DFT results

Bi2 Mg4 O9 (P-3c1), (10-10) facet, O termination above Mg2O, O, O and Bi2O, from the bulk band edges by r²SCAN -> surface electron affinity 5.0 eV
stannite Ag2CdSnS4 by r²SCAN with spin–orbit coupling (remark: The undoped crystal's own electrons and holes change the coefficient by 10 μV/K or more up to 10¹⁸ per cm³ at 600 K and up to 10¹⁹ at 900 K, and the second set's often at heavier doping and lower temperature too. Those values, of which some even have their sign reversed, hang on the gap, and on giving electrons and holes the same relaxation time. r2SCAN usually makes a gap too narrow. HSE06 gives these bands a gap of 1.31 eV) -> undoped Seebeck coefficient (a, 600 K) -385 μV/K, undoped Seebeck coefficient (a, 900 K) -250 μV/K, undoped Seebeck coefficient (c, 600 K) -377 μV/K, undoped Seebeck coefficient (c, 900 K) -262 μV/K
glassy B34C12Si54 (2.315 g/cm3) by r²SCAN+rVV10 (remark: a learned potential made the glass; this method failed its lab check; its conductivities tend to be low) -> Allen-Feldman thermal conductivity (100 K) 0.422 W/(m K), Allen-Feldman thermal conductivity (150 K) 0.594 W/(m K), Allen-Feldman thermal conductivity (200 K) 0.699 W/(m K), Allen-Feldman thermal conductivity (250 K) 0.765 W/(m K), Allen-Feldman thermal conductivity (400 K) 0.858 W/(m K), Allen-Feldman thermal conductivity (500 K) 0.884 W/(m K)
Cr1 Cu2 In1 O4 (C2/m) by HSE (remark: not the ground state) -> magnetic moment 0.0 μB/atom
Cu2 Pt2 Ti1 (C2/m) by r²SCAN (remark: metallic, and in good metals electrons carry most of the heat) -> bulk over shear modulus 2.91, longitudinal sound speed 4.71 km/s, transverse sound speed 2.29 km/s, mean sound speed 2.57 km/s, Debye temperature 319 K, minimum lattice thermal conductivity 0.90 W/(m K)
Ce2 Hf2 O5 S2 (I4/mmm) by r²SCAN -> magnetic moment 0.2 μB/atom
Ca1 Ga1 Pt1 Sr1 (Amm2) by r²SCAN -> shear modulus 18.2 GPa, Young's modulus 47.2 GPa, Poisson ratio 0.30, density 6.02 g/cm³, hydrostatic bulk modulus 38.4 GPa, universal anisotropy index 0.43
Al2 C2 Ta1 Ti3 (P3m1) by r²SCAN -> bulk modulus 162 GPa
Au1 Co1 Cu2 Ge1 Re1 (P4/nmm) by r²SCAN -> density 13.37 g/cm³, energy above competing phases 120 meV/atom, cohesive energy 4.50 eV/atom, states at Fermi level 0.39 per eV per atom
Cd1 Mg1 S4 Zn2 (I-42m) by r²SCAN -> mean longitudinal polar phonon 42 meV
PtTa on amorphous Al2O3 by r²SCAN (remark: a learned potential made the glass; this method failed a lab check: effective work function on HfO₂) -> effective work function 4.303 eV
cubic ScB12 by r²SCAN -> mean Bader basin volume (Sc) 9.7 Å³, mean Bader basin volume (B) 7.6 Å³
Ag1 O8 P2 Rh1 (P-1), neutral P interstitial (P_i), 36-atom cell, from the pure elements by GGA-PBEsol (remark: doubtful) -> formation energy -1.8 eV
cubic Sc2O3 (Ia-3), N dopant on an O site (NO) by HSE -> metastable transition level above valence band (+1/0) 1.87 eV, metastable transition level below conduction band (+1/0) 3.83 eV
C1 Ga3 N3 Si1 (Pm), Zn dopant on a Ga site (ZnGa) by derived from HSE06, and from the study of a defect (r²SCAN, against HSE06's band edges) -> distance of the dopant's acceptor level from the nearer band edge 0.92 eV
C1 Cl18 Li1 W6 (P1) by r²SCAN+U -> mean Bader charge (Li) 0.93 e, mean Bader charge (W) 1.81 e, mean Bader charge (C) -1.60 e, mean Bader charge (Cl) -0.57 e
Ge1 Sc1 (I4_1/amd) by r²SCAN -> interband ε2 (0.5 eV) 44, interband ε2 (0.75 eV) 20, interband ε2 (1 eV) 23, interband ε2 (1.25 eV) 19, interband ε2 (1.5 eV) 14, interband ε2 (2 eV) 17
Mg1 Pt1 Zn2 (Pmmn) by r²SCAN -> unscreened plasma energy of free electrons 6.73 eV, least unscreened plasma energy over polarisations 5.86 eV, lowest plasmon 13.44 eV, plasmonic quality −ε1/ε2 at 633 nm 1.1, sunlight absorbed by an opaque piece 29 %, daylight through a 10 nm film 39 %
Cd1 I6 K2 Sn1 (R3) by HSE -> formation energy -1.1 eV/atom
GaAs with a Si0.6Al0.4O0.72N0.72 overlayer by r²SCAN (remark: a learned potential made the glass; this method failed its lab check) -> insulator density 2.559 g/cm³, insulator's optical permittivity 2.982
chalcopyrite CuInTe2, -3% uniaxial strain along [100] by r²SCAN+SOC -> energy relative to the unstrained cell 3.065 meV/atom, uniaxial stress, positive in tension -1.040 GPa
Ga2 Ir1 Pd1 Sr1 (P4/nmm) by r²SCAN -> colour CIELAB (L*) 84, colour CIELAB (a*) -3, colour CIELAB (b*) 9, colour CIELAB (C*) 9
Be1 O4 Zn3 (I-42m) by r²SCAN -> electrons per atom (filled shells, Zn 3d) 9.9, band centre from the valence band top (filled shells, Zn 3d) -4.53 eV, electrons per atom (filled shells, O 2p) 5.3, band centre from the valence band top (filled shells, O 2p) -2.96 eV
Ag1 La2 Ni2 (P4/mbm) by r²SCAN -> shear modulus 14.6 GPa, Young's modulus 40.8 GPa, Poisson ratio 0.39, density 7.70 g/cm³, hydrostatic bulk modulus 64.4 GPa
HoBi2O4Br (P4/mmm) by r²SCAN -> strongest infrared line 269 cm-1, strongest infrared line's intensity 4401 km/mol, total infrared intensity 6926 km/mol, highest polar longitudinal frequency 542 cm-1
Co1 Cr1 O6 Y2 (P2_1/c) by r²SCAN+U -> bulk modulus 203 GPa
C2 Ge4 Si5 Sn1 (P3m1) by vdW-DF3-opt1 -> density of states within about 0.4 eV of the Fermi level 0.095 states/eV per atom
cervantite (SbO2) by r²SCAN -> electrons per atom (filled shells, Sb 5s) 1.1, band centre from the valence band top (filled shells, Sb 5s) -6.86 eV, electrons per atom (filled shells, Sb 5p) 1.3, band centre from the valence band top (filled shells, Sb 5p) -4.60 eV, electrons per atom (filled shells, O 2p) 5.1, band centre from the valence band top (filled shells, O 2p) -3.20 eV
orthorhombic PbO by GW (G0W0@r²SCAN) -> calculated band gap 3.2 eV [expt.: band gap 2.5 eV (orthorhombic beta)]
Sn2SeS (Pmn21), holes by HSE06 with spin–orbit coupling -> Seebeck coefficient at 300 K (doping 1e+18 per cm³) 496 μV/K, Seebeck coefficient at 300 K (doping 1e+19 per cm³) 298 μV/K, Seebeck coefficient at 300 K (doping 1e+20 per cm³) 107 μV/K, Seebeck coefficient at 300 K (doping 1e+21 per cm³) 23 μV/K
N4 O9 Ra3 Si6 (P3) by r²SCAN -> hole mass (in the ab plane) 5.2 m_e, hole mass (along c) 10 m_e
Al1 Cd1 Gd3 S7 (P6_3) by r²SCAN -> rms displacement along one axis at 0 K (Gd) 0.037 Å, rms displacement along one axis at 0 K (Cd) 0.041 Å, rms displacement along one axis at 0 K (Al) 0.051 Å, rms displacement along one axis at 0 K (S) 0.052 Å